{"compound": "Ga₂AlNAs₂", "space_group": "I-4m2", "method": "DFT-HSE06", "volume [Å³ per atom]": 18.4}
{"compound": "CdP2", "space_group": "I4122", "system": "holes", "method": "HSE06 + SOC", "Seebeck coefficient at 600 K (doping 1e+18 per cm³) [μV/K]": 579, "Seebeck coefficient at 600 K (doping 1e+19 per cm³) [μV/K]": 382, "Seebeck coefficient at 600 K (doping 1e+20 per cm³) [μV/K]": 194, "Seebeck coefficient at 600 K (doping 1e+21 per cm³) [μV/K]": 56}
{"compound": "MgZnSe₂", "space_group": "R3m", "system": "H interstitial", "method": "DD-RSH-CAM", "transition level above valence band (+1/-1) [eV]": 2.21, "transition level below conduction band (+1/-1) [eV]": 1.37}
{"compound": "rubidium tetrachlorocuprate(II) (Rb₂CuCl₄)", "space_group": "Cmce", "method": "r²SCAN+rVV10", "volume [Å³ per atom]": 27.5, "observed": "volume 28.70 Å³/atom (diffraction)"}